Heat capacity at 300 K: theory against experiment

### 1T-ZrS2
| source | value | notes |
|---|---|---|
| experiment | 68.8 J/(mol K) | heat capacity, 298 K |
| r2SCAN+rVV10 | 68.1 J/(K mol ZrS2) | calculated |

### β-Ga2O3 (C2/m)
| source | value | notes |
|---|---|---|
| experiment | 92.05 J/(mol K) | heat capacity, β, 300.79 K, corrected for impurities |
| experiment | 91.8 J/(mol K) | heat capacity, 298 K |
| PET-OMAD-S (machine-learned potential) | 94 J/(K mol Ga2O3) | calculated |
| r2SCAN, quasi-harmonic to first order, at constant pressure, with the electrons' part, if any | 92 J/(K mol Ga2O3) | calculated |
| first-order quasi-harmonic phonons in HSE06 (with r2SCAN's k-mesh correction) | 92 J/(K mol Ga2O3) | calculated |
| DFT-PBEsol | 93.55 J/(K mol Ga2O3) | calculated |
| DFT-r2SCAN | 91.7 J/(K mol Ga2O3) | calculated |

### alpha-PbO (P4/nmm)
| source | value | notes |
|---|---|---|
| experiment | 10.94 cal/(mol K) | heat capacity, red, 298 K |
| experiment | 45.81 J/(mol K) | heat capacity, red, tetragonal, 298 K |
| r2SCAN+rVV10 | 44.4 J/(K mol PbO) | calculated |

### marcasite FeS2
| source | value | notes |
|---|---|---|
| experiment | 62 J/(mol K) | heat capacity, marcasite |
| DFT-PBEsol | 60.9 J/(K mol FeS2) | calculated |
| PET-OMAD-S (machine-learned potential) | 61.8 J/(K mol FeS2) | calculated |
| DFT-r2SCAN | 61.47 J/(K mol FeS2) | calculated |

### molybdenite (MoS2) (P63/mmc)
| source | value | notes |
|---|---|---|
| experiment | 63.6 J/(mol K) | heat capacity, molybdenite, C7, 298.15 K |
| experiment | 15.406 cal/(mol K) | heat capacity, 298 K |
| experiment | 15.19 cal/(mol K) | heat capacity, 293 K |
| experiment | 64 J/(mol K) | heat capacity |
| r2SCAN+rVV10 | 62.7 J/(K mol MoS2) | calculated |

### hcp Ru
| source | value | notes |
|---|---|---|
| experiment | 24.1 J/(mol K) | heat capacity, 298.15 K, evaluated compilation |
| experiment | 23.3 J/(mol K) | heat capacity, cph, 273 K |
| experiment | 24.3 J/(mol K) | heat capacity, hcp, 273 K |
| DFT (LDA) | 23.71 J/(K mol Ru) | calculated |
| DFT-r2SCAN | 23.88 J/(K mol Ru) | calculated |
| PET-OMAD-S (machine-learned potential) | 23.18 J/(K mol Ru) | calculated |
| DFT-PBEsol | 23.78 J/(K mol Ru) | calculated |

### FeB-type TiSi (Pnma)
| source | value | notes |
|---|---|---|
| experiment | 45.4 J/(mol K) | heat capacity, 298 K |
| PET-OMAD-S (machine-learned potential) | 42.64 J/(K mol TiSi) | calculated |
| first-order quasi-harmonic phonons in HSE06 (with r2SCAN's k-mesh correction) | 42.4 J/(K mol TiSi) | calculated |
| DFT-r2SCAN | 42.68 J/(K mol TiSi) | calculated |
| DFT-PBEsol | 42.7 J/(K mol TiSi) | calculated |
| r2SCAN, quasi-harmonic to first order, at constant pressure, with the electrons' part, if any | 42.8 J/(K mol TiSi) | calculated |

### rock-salt KBr (Fm-3m)
| source | value | notes |
|---|---|---|
| experiment | 52.3 J/(mol K) | heat capacity, 300 K |
| DFT-PBEsol | 51.84 J/(K mol KBr) | calculated |
| DFT-r2SCAN | 51.34 J/(K mol KBr) | calculated |
| DFT-PBE | 52.32 J/(K mol KBr) | calculated |
| PET-OMAD-S (machine-learned potential) | 52.16 J/(K mol KBr) | calculated |
| DFT (LDA) | 50.96 J/(K mol KBr) | calculated |